Calculations on MgCdSe2 (P4/mmm) with DFT (r2SCAN) yield an average volume per atom of 22 Å3/atom.

With SevenNet-0 (machine-learned potential), we obtain for Co$_4$AgRu$_5$ (P4/mmm) (+1% uniaxial strain along [100]) an average volume per atom of 13 Å3/atom.

With DFT-LDA, we obtain for Ir$_2$Ni$_2$Ge$_3$Si (Pm) (-1.5% biaxial strain in the (010) plane) an average volume per atom of 14 Å3/atom.

Calculations on Cs$_2$TlLaF$_6$ (P2$_1$/c) with DFT (r2SCAN) yield an average volume per atom of 24 Å3/atom.

Calculations on Co$_2$Ni$_6$Zn (Immm) with DFT (r2SCAN) yield an average volume per atom of 11 Å3/atom.

With DFT (PBEsol), we obtain for ordered Sn$_{1.5}$Ge$_{0.5}$C (Cm) an average volume per atom of 19 Å3/atom.

Calculations on CeFeSb$_2$ (C2/m) with DFT (r2SCAN) yield an average volume per atom of 25 Å3/atom.

With DFT (r2SCAN), we obtain for HfNiCu (Cmmm) an average volume per atom of 14 Å3/atom.

With DFT (r2SCAN), we obtain for TbPt2Si (Pnma) an average volume per atom of 18 Å3/atom.

With DFT (r2SCAN), we obtain for OsB2 (P63/mmc) an average volume per atom of 9 Å3/atom. Experimentally, OsB2 (Pmmn) has a volume of 9.14 Å³/atom (diffraction).

With MACE-MPA-0 (machine-learned potential), we obtain for TiRhCu$_2$ (P4/nmm) an average volume per atom of 14 Å3/atom.

Calculations on C$_{15}$H$_{16}$N$_2$O$_6$ (P2$_1$) with r2SCAN+rVV10 yield an average volume per atom of 9 Å3/atom.

With DFT (r2SCAN), we obtain for K2GeF8 (C2/m) an average volume per atom of 16 Å3/atom.

With MACE-MPA-0 (machine-learned potential), we obtain for Ni$_2$In$_2$Sb (P-3m1) an average volume per atom of 19 Å3/atom.

With DFT (PBEsol), we obtain for RhCuAl$_3$ (I4mm) an average volume per atom of 14 Å3/atom.

Calculations on LaY5Sc2O12 (P1) (at 9 GPa) with DFT (r2SCAN) yield an average volume per atom of 14 Å3/atom.

Calculations on B1 CsH with MACE-MPA-0 (a learned potential that was trained on PBE), at its own relaxed structure and not DFT's yield an average volume per atom of 32 Å3/atom. Measurements on it find a volume of 32.40 Å³/atom (diffraction).

Calculations on Al4NP2Sb (P-4m2) (-1.6% biaxial strain in the (110) plane) with MACE-MPA-0 (machine-learned potential) yield an average volume per atom of 19 Å3/atom.

With DFT (r2SCAN), we obtain for a randomly substituted solid solution of B$_x$In$_{1-x}$P (x = 0.967) (P6$_3$mc) an average volume per atom of 12 Å3/atom.

Calculations on MgZrZn$_2$ (P4/mmm) with PET-MAD-S 1.6 (machine-learned potential) yield an average volume per atom of 18 Å3/atom.

With DFT (r2SCAN), we obtain for Ti$_2$NbV$_2$Fe (C2/m) (-4.5% biaxial strain in the (100) plane) an average volume per atom of 14 Å3/atom.

With EAM (force field), we obtain for CoW (Pm-3m) (remark: not the ground state) an average volume per atom of 14 Å3/atom.

With DFT (r2SCAN), we obtain for Ti$_2$Si (P-62m) an average volume per atom of 16 Å3/atom.

Calculations on GaSF (Pnnm) with rVV10 yield an average volume per atom of 18 Å3/atom.